First-principles data

Calculations on In2SnBi2 [C2/m, #12] ((100) plane strained biaxially by +0.5%) with HSE yield a V/N of 29 A^3/atom.
With GGA-PBEsol, we obtain for Ag5SnSb [P4/mmm, #123] a V/N of 20 A^3/atom.
Calculations on HfOS (hafnium oxysulfide) [Pnma, #62] with r2SCAN+rVV10 yield a V/N of 16 A^3/atom.
Calculations on TaMo2Se3S3 [Cm] with rev-vdW-DF2 yield a V/N of 20 A^3/atom.
Calculations on HfPdAgSn [F-43m] with DFT-LDA yield a V/N of 18 A^3/atom.
Calculations on UAuCu4 [F-43m, #216] with r²SCAN (remark: doubtful) yield a V/N of 15 A^3/atom.
With r²SCAN, we obtain for LaNi2GeSb [P4/nmm, #129] a V/N of 19 A^3/atom.
Calculations on LaLuAg2Cu2Zn6 [Imm2, #44] with SG4 yield a V/N of 17 A^3/atom.
With r²SCAN, we obtain for IrRh2Pt [I-4m2, #119] a V/N of 14 A^3/atom.
Calculations on ZrAuGe2 [P4/nmm, #129] with r²SCAN yield a V/N of 18 A^3/atom.
With HISS, we obtain for Ga3Al2BP6 [P3m1, #156] a V/N of 19 A^3/atom.
With GGA-PBEsol, we obtain for Pd7Zn [Fm-3m, #225] a V/N of 14 A^3/atom.
Calculations on Ti4AlSiC2 [P-6m2, #187] with rVV10 yield a V/N of 14 A^3/atom.
With GGA-PBEsol, we obtain for ScAgS2 [P3m1, #156] a V/N of 20 A^3/atom.
Calculations on CuSbTe2 [Amm2] with mBEEF yield a V/N of 24 A^3/atom.
Calculations on TiRhAs [F-43m, #216] with SevenNet-0 (machine-learned potential) yield a V/N of 17 A^3/atom. Measurements on TiRhAs (Pnma) find a volume of 14.88 Å³/atom (diffraction).